BiS$_2$Tl (R$\bar{3}$m, #166), pressure: 2 GPa
functional: GGA-PBEsol
lattice constant a: 4.040 Å
lattice constant c: 21.34 Å
density: 7.884 g/cm³
mean distance to the nearest neighbour: 2.874 Å
shortest distance from Bi to its first shell of neighbours: 2.810 Å
longest distance from Bi to its first shell of neighbours: 2.810 Å
lab value: BiS2Tl (R-3m) at ambient pressure: a = 4.104, c = 21.93 Å (X-ray diffraction)

rhombohedral BaO$_3$Ti, (0001) in-plane biaxial strain of +1.5%
functional: r²SCAN
lattice constant a: 5.763 Å
lattice constant c: 6.955 Å
density: 5.807 g/cm³
mean distance to the nearest neighbour: 2.062 Å
shortest distance from O to its first shell of neighbours: 1.882 Å
longest distance from O to its first shell of neighbours: 1.882 Å
lab value: unstrained BaO3Ti (P4mm): density = 6.08 g/cm³; unstrained BaO3Ti (R3m): a = 5.654, c = 6.954 Å (diffraction)

Al$_2$AsSb (P$\bar{4}$m2, #115), pressure: 1 GPa
functional: GGA-PBEsol
lattice constant a: 4.168 Å
lattice constant c: 5.895 Å
density: 4.065 g/cm³
mean distance to the nearest neighbour: 2.521 Å
shortest distance from Al to its first shell of neighbours: 2.488 Å
longest distance from Al to its first shell of neighbours: 2.621 Å

Mo$_5$NbPt$_2$ (P$\bar{4}$m2, #115)
functional: r²SCAN
lattice constant a: 5.007 Å
lattice constant c: 5.034 Å
density: 12.67 g/cm³
mean distance to the nearest neighbour: 2.575 Å

B$_2$PSb (P$\bar{4}$m2, #115)
functional: GGA-PBEsol
lattice constant a: 3.432 Å
lattice constant c: 4.920 Å
density: 4.996 g/cm³
mean distance to the nearest neighbour: 2.065 Å
shortest distance from Sb to its first shell of neighbours: 2.217 Å
longest distance from Sb to its first shell of neighbours: 2.217 Å

FLi
functional: GGA-PBEsol
lattice constant a: 4.003 Å
density: 2.686 g/cm³
mean distance to the nearest neighbour: 2.002 Å
shortest distance from F to its first shell of neighbours: 2.002 Å
longest distance from F to its first shell of neighbours: 2.002 Å
lab value: a = 4.02 Å (X-ray diffraction), density = 2.639 g/cm³ (rock salt, X-ray)

CuIrMo$_2$ (Pmm2, #25)
functional: r²SCAN
lattice constant a: 2.720 Å
lattice constant b: 4.371 Å
lattice constant c: 4.782 Å
density: 13.07 g/cm³
mean distance to the nearest neighbour: 2.685 Å

cubic SZn, pressure: 9 GPa
functional: GGA-PBEsol
lattice constant a: 5.190 Å
density: 4.629 g/cm³
mean distance to the nearest neighbour: 2.247 Å
shortest distance from Zn to its first shell of neighbours: 2.247 Å
longest distance from Zn to its first shell of neighbours: 2.247 Å
change in volume: -8.735 %
lab value: SZn (sphalerite (zinc blende), F-43m) at ambient pressure: a = 5.409 Å; SZn (α, cubic, F-43m) at ambient pressure: density = 4.09 g/cm³ (293 K)

Cu$_3$Pt (Pm$\bar{3}$m, #221)
functional: GGA-PBEsol
lattice constant a: 3.669 Å
density: 12.96 g/cm³
mean distance to the nearest neighbour: 2.595 Å
mean distance from Pt to its 12 nearest neighbours: 2.595 Å
lab value: a = 3.682 Å (ordered Cu3Au type)

chalcopyrite GaLiTe$_2$, pressure: 2 GPa
functional: GGA-PBEsol
lattice constant a: 6.173 Å
lattice constant c: 11.61 Å
density: 4.981 g/cm³
mean distance to the nearest neighbour: 2.608 Å
shortest distance from Te to its first shell of neighbours: 2.595 Å
longest distance from Te to its first shell of neighbours: 2.647 Å
lab value: GaLiTe2 (chalcopyrite, I-42d) at ambient pressure: a = 6.338, c = 11.701 Å (300 K, powder XRD)

CuInTe2 (I-42d)
functional: GGA-PBEsol
lattice constant a: 6.182 Å
lattice constant c: 12.39 Å
density: 6.079 g/cm³
mean distance to the nearest neighbour: 2.620 Å
mean distance from Cu to its 4 nearest neighbours: 2.555 Å
lab value: a = 6.179, c = 12.36 Å (tetragonal), density = 6.1 g/cm³ (chalcopyrite)

cubic Cl$_2$Sr, uniaxial [111] strain of -3%
functional: GGA-PBEsol
lattice constant a: 6.888 Å
density: 3.226 g/cm³
mean distance to the nearest neighbour: 2.933 Å
shortest distance from Cl to its first shell of neighbours: 2.933 Å
longest distance from Cl to its first shell of neighbours: 2.999 Å
mean transverse strain: 1.162 %
lab value: unstrained Cl2Sr (cubic, Fm-3m): density = 3.052 g/cm³ (298 K); unstrained Cl2Sr (fluorite, Fm-3m): a = 6.974 Å

Ir$_3$Mo (P6$_3$/mmc, #194)
functional: GGA-PBEsol
lattice constant a: 5.481 Å
lattice constant c: 4.370 Å
density: 19.65 g/cm³
mean distance to the nearest neighbour: 2.697 Å
lab value: a = 5.487, c = 4.385 Å (MgCd3 type)

As$_2$GaIn (Cm, #8), uniaxial [010] strain of -0.8%
functional: GGA-PBEsol
lattice constant a: 13.77 Å
lattice constant b: 4.115 Å
lattice constant c: 7.233 Å
density: 5.498 g/cm³
mean distance to the nearest neighbour: 2.496 Å
shortest distance from As to its first shell of neighbours: 2.448 Å

ferroelectric NNaO$_2$
functional: GGA-PBEsol
lattice constant a: 3.547 Å
lattice constant b: 5.418 Å
lattice constant c: 5.522 Å
density: 2.159 g/cm³
mean distance to the nearest neighbour: 1.566 Å
lab value: a = 3.642, b = 5.375, c = 5.653 Å (diffraction, on the paper's own axes), density = 2.2 g/cm³ (298 K)

N$_3$Sc$_2$V (P$\bar{3}$m1, #164)
functional: LDA
lattice constant a: 3.029 Å
lattice constant c: 7.432 Å

Fe5Rh4Co (P4/m), Pt substituting for Fe (8-fold site), 20% Pt
functional: GGA-PBE
lattice constant a: 6.819 Å
lattice constant c: 2.904 Å
mean distance from the doped site to its 8 nearest neighbours: 2.750 Å
change in volume per atom: 2.624 %

rhombohedral Al$_4$C$_3$, (0001) in-plane biaxial strain of -1.6%
functional: GGA-PBEsol
lattice constant a: 3.285 Å
lattice constant c: 25.11 Å
density: 3.056 g/cm³
mean distance to the nearest neighbour: 1.954 Å
shortest distance from Al to its first shell of neighbours: 1.920 Å
longest distance from Al to its first shell of neighbours: 2.185 Å
lab value: unstrained Al4C3 (R-3m): a = 3.33, c = 24.89 Å (X-ray diffraction); unstrained Al4C3 (hexagonal, R-3m): density = 2.95 g/cm³ (298 K)

Mo$_3$Si$_2$Zr$_3$ (R32, #155), (0001) in-plane biaxial strain of -1%
functional: GGA-PBEsol
lattice constant a: 7.172 Å
lattice constant c: 8.855 Å
density: 7.801 g/cm³
mean distance to the nearest neighbour: 2.604 Å
shortest distance from Mo to its first shell of neighbours: 2.543 Å
longest distance from Mo to its first shell of neighbours: 3.148 Å

CoSi$_2$TiZr (I$\bar{4}$m2, #119)
functional: GGA-PBEsol
lattice constant a: 3.758 Å
lattice constant c: 10.59 Å
density: 5.645 g/cm³
mean distance to the nearest neighbour: 2.461 Å
shortest distance between two atoms: 2.302 Å

MoS$_3$SeW (P3m1, #156), (0001) in-plane biaxial strain of -3%
functional: PBE+D3(BJ)
lattice constant a: 3.087 Å
lattice constant c: 12.39 Å
density: 7.384 g/cm³
mean distance to the nearest neighbour: 2.408 Å
shortest distance from Se to its first shell of neighbours: 2.512 Å
longest distance from Se to its first shell of neighbours: 2.512 Å

In4N3As (Amm2)
functional: GGA-PBE
lattice constant a: 3.709 Å
lattice constant b: 7.621 Å
lattice constant c: 10.80 Å
density: 6.269 g/cm³
mean distance to the nearest neighbour: 2.259 Å
shortest distance from As to its first shell of neighbours: 2.532 Å

Au$_5$Sn (R32, #155)
functional: GGA-PBEsol
lattice constant a: 5.093 Å
lattice constant c: 14.32 Å
density: 17.09 g/cm³
mean distance to the nearest neighbour: 2.898 Å
lab value: a = 5.092, c = 14.333 Å (diffraction), density = 17.08 g/cm³ (ζ', hcp)

FeNbSe$_4$ (Cm, #8), (100) in-plane biaxial strain of -1%
functional: PBE+D3(BJ)
lattice constant a: 12.74 Å
lattice constant b: 3.343 Å
lattice constant c: 5.515 Å
density: 6.641 g/cm³
mean distance to the nearest neighbour: 2.434 Å
shortest distance from Fe to its first shell of neighbours: 2.407 Å

TiSn2Se6, As substituting for Se (next to 3 Sn) in a sheet, 1 in 18
functional: GGA-PBEsol
lattice constant a: 3.660 Å
lattice constant b: 19.56 Å
height between the outermost atoms: 3.415 Å
mean distance from the doped site to its 3 nearest neighbours: 2.681 Å
change in area per atom: -0.621 %

HfO$_3$TeZr, 2D slab
functional: GGA-PBEsol
lattice constant a: 3.212 Å
lattice constant b: 3.980 Å
height between the outermost atoms: 5.712 Å

cubic Laves phase Mo$_2$Zr, pressure: 5 GPa
functional: GGA-PBEsol
lattice constant a: 7.472 Å
density: 9.017 g/cm³
mean distance to the nearest neighbour: 2.794 Å
shortest distance from Mo to its first shell of neighbours: 2.642 Å
longest distance from Mo to its first shell of neighbours: 2.642 Å
change in volume: -2.309 %
lab value: Mo2Zr (C15 Laves, Fd-3m) at ambient pressure: density = 8605 kg/m³ (polycrystal, theoretical density from lattice constant, XRD); Mo2Zr (Fd-3m) at ambient pressure: a = 7.589 Å

CrK$_3$NiO$_4$ (Cmcm, #63)
functional: PBE+U
lattice constant a: 6.230 Å
lattice constant b: 9.242 Å
lattice constant c: 10.87 Å

perovskite F$_3$KMg
functional: GGA-PBEsol
lattice constant a: 3.992 Å
density: 3.144 g/cm³
mean distance to the nearest neighbour: 2.161 Å
lab value: a = 3.973 Å (perovskite), density = 3.15 g/cm³ (perovskite)

D019 Ti3Sn (P63/mmc)
functional: r²SCAN
lattice constant a: 5.889 Å
lattice constant c: 4.749 Å
density: 6.108 g/cm³
mean distance to the nearest neighbour: 2.915 Å
lab value: a = 5.916, c = 4.764 Å (D0_19, Ni3Sn type), density = 6 g/cm³

Ga$_2$MnTi (Cmmm, #65)
functional: GGA-PBEsol
lattice constant a: 5.359 Å
lattice constant b: 10.81 Å
lattice constant c: 3.876 Å
density: 7.162 g/cm³
mean distance to the nearest neighbour: 2.637 Å
shortest distance from Ga to its first shell of neighbours: 2.615 Å

rutile O$_2$Sn (P4$_2$/mnm, #136), (001) in-plane biaxial strain of +4.5%
functional: GGA-PBEsol
lattice constant a: 4.988 Å
lattice constant c: 3.132 Å
density: 6.424 g/cm³
mean distance to the nearest neighbour: 2.072 Å
shortest distance from Sn to its first shell of neighbours: 2.072 Å
longest distance from Sn to its first shell of neighbours: 2.171 Å
lab value: unstrained O2Sn (rutile, P42/mnm): a = 4.737, c = 3.186 Å (low temperature); unstrained O2Sn (tetragonal, P42/mnm): density = 6950 kg/m³ (293 K)